Simulation summary

Crystal & Space group & Case & Method & Remark & Result & measured \\
\hline
NdFeGe2 & P21/m & (100) surface, no spin & LDA & - & work function 3.25 eV & - \\
Sc$_4$Rh$_2$Pd$_3$ & P$\bar{3}$m1 & - & r²SCAN & - & bulk modulus B$_0$ 133 GPa & - \\
Be4Te3Se & P-43m & temperature: 300 & Boltzmann equation in r2SCAN & - & directionally averaged lattice contribution to the thermal conductivity at 300 K (DFT, r2SCAN) 40.3 W/(m K); lowest directional κ$_L$ at 300 K (r2SCAN, phonon BTE) 40.32 W/(m K); max/min LTC anisotropy at 300 K (DFT-r2SCAN + BTE) 1.00; r2SCAN BTE mode-averaged phonon linewidth normalized by frequency at 300 K 0.33 %; fraction of the phonon thermal conductivity carried by interband tunneling at 300 K (r2SCAN BTE) 0.43 % & - \\
PtNi6Au & P4/mmm & -1.5% biaxial strain in the (001) plane & SevenNet-0 (machine-learned potential) & - & atomic volume 12.3 Å³/atom & - \\
ScTi deposited on a-HfO$_2$ & - & - & r2SCAN with HSE06 band edges & a learned potential made the glass; doubtful & p-type barrier height 4.52 eV & - \\
La2HfO5 & Pnma & - & r²SCAN & - & average self-force constant of La 191 N/m; average self-force constant of Hf 371 N/m; average self-force constant of O 157 N/m & - \\
LaGdCu2O2Te2 & P4mm & - & r²SCAN & - & 5d orbital population per La atom (occupied states) 1.4; occupied La 5d band centre relative to the VBM -4.51 eV; 4f orbital population per La atom (occupied states) 0.2; occupied La 4f band centre relative to the VBM -3.43 eV; 5d orbital population per Gd atom (occupied states) 1.4; occupied Gd 5d band centre relative to the VBM -4.52 eV & - \\
K$_3$Ti$_8$O$_{17}$ & Cm & - & r2SCAN+U & - & conduction-band effective mass along b 1.1 m_e & - \\
Co$_5$Pt$_4$ & I4/mmm & - & MACE-MPA-0 (machine-learned potential) & without LO-TO splitting & highest optical phonon frequency at Γ 226 cm⁻¹ & - \\
HfZrSe$_4$I$_4$ & P1 & - & BEEF-vdW & - & atomic volume 35.6 Å³/atom & - \\
LiMnS2 & Pnnm & - & r²SCAN & - & nearest-neighbour bond length d(Mn–S) 2.35 Å; nearest-neighbour bond length d(Li–S) 2.53 Å & - \\
Ag2Mg2TeO6 & C2/m & - & r2SCAN+SOC & - & thermopower S (undoped, T = 900 K) -559 μV/K & - \\
KTaO3 & Pm-3m & started as Pm-3m & HSE & - & calculated E$_g$^dir 3.653 eV & smallest direct gap 4.15 eV (295 K, spectroscopic ellipsometry) \\
aluminium sulphide & R$\bar{3}$ & - & HSE & - & calculated E$_g$^dir 3.396 eV & Al2S3 (P61): band gap 4.1 eV \\
Mn$_5$Co$_8$Ga$_3$ & R$\bar{3}$m & - & r²SCAN & - & nearest-neighbour bond length d(Mn–Co) 2.44 Å; nearest-neighbour bond length d(Co–Ga) 2.46 Å & - \\
orthorhombic silicon diselenide & - & chromium substitutional on silicon (CrSi) & r2SCAN+rVV10 with HSE06 band edges & further charges may be stable & number of unpaired electrons (q = +1) 1; number of unpaired electrons (q = 0) 2; number of unpaired electrons (q = -1) 3 & - \\